beta-Ga2O3 (C2/m, #12), S substituting for O paired with Al substituting for Ga by r2SCAN -> ΔE relative to the closest pair (lowest found, q = 0, d = 3.53 Å) -0.16 eV, ΔE relative to the closest pair (lowest found, q = 0, d = 3.65 Å) -0.15 eV, ΔE relative to the closest pair (lowest found, q = 0, d = 4.4 Å) -0.23 eV
orthorhombic LaNi (Cmcm, #63) by r2SCAN -> Tc assuming an effective Coulomb repulsion μ* of 0.10 3.5 K, Tc assuming an effective Coulomb repulsion μ* of 0.16 1.9 K
orthorhombic AgNiS4Sn (Imma, #74) by r2SCAN -> K0 80 GPa
orthorhombic Fe2La2S5 (Cmc21, #36) by r2SCAN -> magnetic moment per atom 0.0 μB per atom
monoclinic Bi2O6Ru (C2/m, #12) by r2SCAN -> maximum spin moment within an atomic sphere 0.64 Bohr magnetons
monoclinic S4SiSn2 (P21/c, #14) by r²SCAN+rVV10 -> phonon cutoff frequency 561 cm-1, highest zone-centre LO frequency 561 cm-1, average phonon frequency ⟨ω⟩ 213 cm-1, Debye characteristic temperature from the first moment of the phonon spectrum 408 K, maximum phonon gap width Δω_max 95 cm-1, energy of zero-point lattice vibrations 39.6 meV atom⁻¹
Na2Ba4W2O11 (Amm2) by r2SCAN -> non-SOC r2SCAN band gap 3.81 eV
monoclinic Cu2MgSe3SiTe (Cm, #8) by HSE06 with spin–orbit coupling -> intrinsic carrier concentration at 900 K 8.1e+14 cm⁻³
orthorhombic Cd2O4Sn by PBEsol -> cell length a 5.571 Å, b-axis length 9.930 Å, c 3.199 Å; vs experiment: a = 5.546, b = 9.888, c = 3.193 Å (diffraction, on the paper's own axes)
hexagonal FeGe (P6/mmm), +3% uniaxial strain along [0001] by PBEsol+DMFT -> largest paramagnetic-state d-shell local moment at long times 1.280 Bohr magnetons, instantaneous d-shell moment (maximum over sites) 2.062 Bohr magnetons, quasiparticle mass renormalisation 3.147
monoclinic ordered Ba0.5Sr0.5As3 (Cm, #8) by r²SCAN+rVV10 -> atomic volume 26 A^3/atom
monoclinic FO5V3 (P21, #4) by r²SCAN+U -> shortest V–O bond length 1.73 Å, shortest V–F bond length 2.05 Å
NiIrSi (Pnma) by r2SCAN -> computed band gap Eg 0.0 eV
monoclinic InTa2Ti4 (C2/m, #12) by r²SCAN with spin–orbit coupling -> In orbital magnetic moment (spin quantization axis along [−0.08 0 1]) -0.004 Bohr magnetons
orthorhombic Ag3F8P (C222, #21) by r²SCAN+rVV10 and r²SCAN -> mean optical dielectric constant 2.51
cubic Co2CuNb (Fm-3m, #225) by r2SCAN -> D(E) averaged from about 0.2 eV below to about 0.2 eV above EF 0.340 states/eV per atom, average band velocity magnitude at EF 3.370 10⁵ m/s
Nb4C2AsP (P-6m2) by r2SCAN -> unscreened free-carrier plasma energy ħω_p 5.03 eV, minimum unscreened ħω_p over polarizations 4.91 eV, position of the lowest plasmon resonance 21.78 eV, −ε1/ε2 at 633 nm 0.01, solar absorptance αs (opaque) 43 %, daylight transmittance of a 10 nm film 24 %
tetragonal MnRhTi2 (P4/mmm, #123) by r2SCAN -> shortest Ti–Mn bond length 2.56 Å, shortest Ti–Rh bond length 2.67 Å
orthorhombic CuIrO4Zn (Imma, #74) by HSE06 -> magnitude of the largest Cu magnetic moment within atomic spheres 0.72 Bohr magnetons, magnitude of the largest Ir magnetic moment within atomic spheres 0.50 Bohr magnetons, magnitude of the largest O magnetic moment within atomic spheres 0.16 Bohr magnetons
hexagonal In4Y5 (P63/mcm, #193) by r2SCAN -> ⟨q_Bader⟩(Y) 1.41 e, ⟨q_Bader⟩(In) -1.76 e
orthorhombic Cl2CsLaTe (Cmcm, #63) by r²SCAN+rVV10 -> energy separation ΔE to the next valence band 0.00 eV
monoclinic B2Fe3Ni3 (P21, #4) by r2SCAN -> ρ_calc 7.88 g/cm3, energy relative to competing phases 66 meV atom⁻¹, cohesive energy Ec 5.21 eV atom⁻¹, density of states at the Fermi energy 0.56 per eV per atom
tetragonal BaFKTe (P4/nmm, #129) by LMBJ -> computed band gap Eg 3.5 eV
rhombohedral Co5La2Zn12 (R-3m, #166) by r2SCAN -> saturation magnetic polarisation Js 0.34 T, Fermi-level spin polarization -25 %
Ge5As40Te49S6 glass by a learned potential -> volumetric mass density 5.117 g/cm3, atomic number density 31.442 atoms/nm³, mean coordination number 2.595
monoclinic FLiO4SiSr2 (P21/m, #11) by r2SCAN -> stiffness matrix element C11 149 GPa, stiffness matrix element C12 43.3 GPa, stiffness matrix element C13 65.5 GPa, stiffness matrix element C22 181 GPa, stiffness matrix element C23 36.5 GPa, stiffness matrix element C33 202 GPa
zircon-type O4PTb by rev-vdW-DF2, under hydrostatic pressure -> K0 144 GPa
trigonal C4Co (P-3m1, #164) by r²SCAN+rVV10 -> atomic volume 7 A^3/atom
trigonal BaMgO8Si2Sr2 (P-3m1, #164), Co substituting for Mg by r²SCAN with HSE06 band edges (remark: further charges may be stable) -> no. of unpaired e⁻ (charge +1) 4, no. of unpaired e⁻ (charge 0) 3, no. of unpaired e⁻ (charge -1) 2
orthorhombic As9Ba11In (Iba2, #45) by r²SCAN+rVV10 -> me* 2.00 m₀
cubic H6K2MnNa (Fm-3m, #225) by r2SCAN -> magnetic moment per atom 0.4 μB per atom
orthorhombic Eu3GaO6 (Cmc21, #36) by r2SCAN -> magnetic moment per atom 1.8 μB per atom